BaCa2O3 (Immm); DFT (r2SCAN) (remark: without LO-TO splitting); highest phonon wavenumber at q = 0 (without LO–TO splitting) 397 cm⁻¹
Sr3Zn2Sn4 (C2/m); PET-MAD-S 1.6 (machine-learned potential) (remark: without LO-TO splitting); highest phonon wavenumber at q = 0 (without LO–TO splitting) 174 cm⁻¹
C4H6ClN3O5 (Pca21); r2SCAN+rVV10; average volume of carbon atoms by Bader partitioning 7.8 Å^3; average volume of hydrogen atoms by Bader partitioning 3.4 Å^3; average volume of oxygen atoms by Bader partitioning 16.8 Å^3; average volume of nitrogen atoms by Bader partitioning 14.4 Å^3; average volume of chlorine atoms by Bader partitioning 5.4 Å^3
U2SbN2 (P-3m1); DFT (r2SCAN); atomic volume 19.2 A^3/atom [experimental value: U2SbN2 (I4/mmm): volume 18.70 Å³/atom (diffraction)]
Ti4AgSi4 (C2/m); DFT (r2SCAN); incompressibility 147 GPa
Zr3Mn2In3 (P-62m); DFT (r2SCAN); formation energy from the elements -0.28 eV atom⁻¹
CaLaZn4 (Immm); DFT (r2SCAN); interband part of Im ε(ω) at a photon energy of 3 eV 5.1; interband part of Im ε(ω) at a photon energy of 5 eV 7.3
Ba2ScLiO4 (P4/mmm); r2SCAN0; calculated E_gap 4.10 eV
In2NP (P3m1); BEEF-vdW; lowest zone-center optical phonon frequency (negative if imaginary) 42.66 cm⁻¹
MgAl2 (Fd-3m); DFT (r2SCAN); modulus of elasticity in shear 35.7 GPa; E-modulus 91.4 GPa; transverse contraction ratio 0.28; mass density 2.36 g/cc; B 69.3 GPa; universal elastic anisotropy (A_U) 0.12
Cu2O (111) [Pn-3m] covered by MgAl2C2 (0001) [P-3m1]; r2SCAN+rVV10; work of separation per unit area 2.06 J/m²; minimum interfacial distance 1.82 angstrom; potential step due to the interface dipole -0.932 eV
Pd4Bi (Imma); DFT (r2SCAN); CIE L* 82; a* 1; CIELAB b* 3; chroma (C*_ab) 3
cubic Laves phase TiBe2; DFT-PBEsol; Drude plasma energy ħω_p in the majority-spin channel 2.3 eV; N(E_F) for majority spin 0.26 per eV per atom; majority-spin electron–phonon coupling constant λ 0.39; spin-resolved λ_tr for the majority channel 0.43; Drude plasma energy ħω_p in the minority-spin channel 2.4 eV; N(E_F) for minority spin 0.21 per eV per atom
Co5Ni3 (Cmmm); DFT (r2SCAN); elastic stiffness constant C44 146 GPa; elastic stiffness constant C55 180 GPa; elastic stiffness constant C66 152 GPa
Na2S4O6·2H2O (C2); DFT (r2SCAN) (remark: signs depend on the cell's orientation); piezoelectric tensor component e34 0.12 C/m2; piezoelectric tensor component e36 -0.09 C/m2
K3BAs2 (C2/c), Ba on K's site, site 8f at 0.2 0.45 0.98; r2SCAN+rVV10 with HSE06 band edges (remark: further charges may be stable); unpaired electron count at charge +1 0.00; unpaired electron count at charge 0 1